First-principles data

## SbI₃ (antimony triiodide) (No. 161)
r²SCAN+rVV10 results
volume per atom: 42.3 Å³/atom
experimental value: SbI3 (R-3): volume = 42.20 Å³/atom (diffraction)

## CdTe (cadmium telluride), under biaxial strain of +1.5% in the (111) plane
HSE06 results
calculated E_g (direct): 1.275 eV
experimental value: unstrained CdTe (F-43m): band gap = 1.44 eV

## Ca₂ZnN₂ (No. 139)
PBEsol results
calculated band-gap energy: 0.66 eV
experimental value: band gap = 1.6 eV (crystalline Ca2ZnN2, powder)

## ordered PbHf₀.₅Ti₀.₅O₃ (No. 107)
r²SCAN results
conduction-band density of states effective mass: 2.34 mₑ
smallest principal value of the conduction-band effective mass tensor: 0.73 mₑ
heaviest principal electron mass: 35.63 mₑ
vertical energy gap from the conduction band edge to the next band up: 0.63 eV
hole DOS mass: 1.00 mₑ
effective hole mass m_h* along the direction of smallest mass: 0.47 mₑ

## LaOsO₄ (No. 36)
r²SCAN results
density ρ: 8.32 g cm⁻³
signed distance to the hull of all other phases (positive above): -2 meV atom⁻¹
cohesive energy: 6.20 eV per atom

## YB₂ (yttrium diboride) (No. 139), same cell size and shape as YC₂
r²SCAN results
mean nearest-neighbour (NN) spacing: 1.783 angstrom
average B-site bond length (first coordination sphere): 1.504 angstrom

## NaPt₂Zn₃ (No. 191)
r²SCAN results
total magnetic moment per atom: 0.00 μB/atom

## Pd3Tl (R-3m)
r²SCAN results
density ρ: 13.12 g cm⁻³
signed distance to the hull of all other phases (positive above): 22 meV atom⁻¹
cohesive energy: 3.82 eV per atom
total DOS at the Fermi energy: 0.63 per eV per atom